Calculated properties

- intermetallic Cu$_{3}$Ir$_{4}$Sn$_{2}$ [P$\bar{3}$m1, No. 164]: MACE-MPA-0 (machine-learned potential) elastic tensor component C$_{11}$ 308.1 GPa, elastic tensor component C$_{12}$ 180.7 GPa, elastic tensor component C$_{13}$ 147.0 GPa, elastic tensor component C$_{33}$ 302.8 GPa, elastic tensor component C$_{44}$ 23.22 GPa
- CaBeSi [F-43m]: PBEsol (remark: doubtful: the cell is unstable against strain in DFT) elastic tensor component C$_{11}$ 116.7 GPa, elastic tensor component C$_{12}$ 25.84 GPa, elastic tensor component C$_{44}$ -5.57 GPa
- gray As [R$\bar{3}$m, No. 166]: PBE0 (remark: it relaxed far from the starting structure; from a calculation that gave no moduli) elastic tensor component C$_{11}$ 108 GPa, elastic tensor component C$_{12}$ 18.0 GPa, elastic tensor component C$_{13}$ 1.8 GPa, elastic tensor component C$_{33}$ 1.9 GPa, elastic tensor component C$_{44}$ 0.3 GPa, elastic tensor component C$_{66}$ 45.2 GPa [experimental value: C11 130 GPa (trigonal, single crystal, 298 K), C12 19.7 GPa (α-As), C13 62.3 GPa (α-As), C33 58.7 GPa (single crystal, ultrasonic pulse echo), C44 22.6 GPa (α-As), C66 50 GPa (single crystal, ultrasonic pulse echo)]
- rhombohedral Bi$_{2}$Te$_{3}$ [R$\bar{3}$m, No. 166]: BLYP (remark: it relaxed far from the starting structure; from a calculation that gave no moduli) elastic tensor component C$_{11}$ 30.9 GPa, elastic tensor component C$_{12}$ 6.6 GPa, elastic tensor component C$_{13}$ 0.0 GPa, elastic tensor component C$_{33}$ 0.3 GPa, elastic tensor component C$_{44}$ 0.3 GPa, elastic tensor component C$_{66}$ 12.1 GPa [experimental value: C11 68.5 GPa (280 K, ultrasound), C12 21.77 GPa (single crystal, 300 K), C13 27.04 GPa (single crystal, 300 K, sound velocity), C33 47.68 GPa (single crystal, 300 K, sound velocity), C44 27.38 GPa (single crystal, 300 K, sound velocity), C66 23.35 GPa (single crystal, 300 K, sound velocity)]
- Zn3As2 [P-3m1], on the lattice of Zn3Sb2: MACE-MPA-0 (machine-learned potential) elastic tensor component C$_{11}$ -21.46 GPa, elastic tensor component C$_{12}$ 83.36 GPa, elastic tensor component C$_{13}$ 2.25 GPa, elastic tensor component C$_{33}$ 43.20 GPa, elastic tensor component C$_{44}$ -199.5 GPa